First-principles data

formula  symmetry  case  measured  method  remark  volume [Å³/atom]
Ca4AsSbO  No. 107  -  -  DFT (PBEsol)  -  23.8
Zn6TiO8  No. 225  uniaxially strained by -0.75% along [111]  -  WC  -  10.3
ordered CdS0.75Te0.125Se0.125  No. 6  -  -  r2SCAN0+SOC  -  26.6
NaLiPaCl6  No. 163  -  -  r2SCAN+rVV10  -  25.6
Zr3MoRu2Si3  No. 38  -  -  PET-MAD-S 1.6 (machine-learned potential)  -  16.1
CsAgO2  No. 47  -  -  DFT-LDA  -  18.0
CaLuCuS3  No. 63  -  -  DFT (r2SCAN)  -  20.0
SrY4Rh5  No. 123  -  -  DFT (r2SCAN)  -  20.6
TlCuZrS3  No. 63  -  -  DFT (r2SCAN)  -  21.7
rhombohedral antimony tritelluride  No. 166  -  volume 31.24 Å³/atom (diffraction)  r2SCAN+D3(BJ)  -  32.7
Mn2W7  No. 164  -  -  DFT (PBEsol)  -  14.7
YNiGa4  Cmcm  -  -  DFT (r2SCAN)  -  16.8
ordered YAl0.5In0.5O3  No. 8  -  -  vdW-DF2  -  13.7
lutetium stannate (Lu2Sn2O7)  No. 12  -  -  DFT (PBEsol)  -  15.4
molybdic oxide (MoO3)  No. 9  -  MoO3 (Pnma): volume 12.69 Å³/atom (diffraction)  r2SCAN+U  -  13.5
Y3PdLi2  No. 123  -  -  DFT (PBEsol)  -  23.3
Ni3(PO4)2·8H2O  C2/m  -  volume 7.99 Å³/atom (298 K, diffraction)  r2SCAN+U+rVV10  -  7.7
RhCo6  C2/m  -  -  PET-OMat-S (machine-learned potential)  -  11.4
CrB-type YGe  -  +0.8% isotropic strain within the (001) plane  -  HSEsol  -  22.3
ZrTc4Ge2  Cmmm  -  -  DFT (r2SCAN)  -  16.1
CsGa3Te4  No. 10  -  -  r2SCAN+rVV10  -  35.3
triberyllium diphosphide (Be3P2)  No. 206  -  -  hybrid DFT (HSE06)  -  13.1
Ta2Mn3Ru  No. 194  -  -  DFT (r2SCAN)  -  14.3
Fr2KSbH2F4  I4/mmm  -  -  r2SCAN+D4  -  21.5
HfVS2Se2  No. 12  -  -  r2SCAN+rVV10  -  21.4
BaCaSn2  Cmcm  -  -  DFT (r2SCAN)  -  34.3
NaLaZr2O6  No. 146  uniaxially strained by -2.25% along [1-100]  -  PET-MAD-S 1.6 (machine-learned potential)  -  13.4
BaCa2CdS4  No. 63  -  -  r2SCAN+rVV10  -  25.2
RbMgFe2Br8  No. 1  -  -  r2SCAN+U+rVV10  -  30.1
KBeBr3  No. 36  -  -  PET-OMat-S+D3(BJ) (machine-learned potential)  doubtful: it relaxed to a cell whose proportions differ from the given one's by over 8%  28.8
Sc3Pd2Mg  No. 123  -  -  DFT (PBEsol)  -  19.0
InB3P3As  No. 8  +1% isotropic strain within the (001) plane  -  DFT (PBEsol)  -  15.3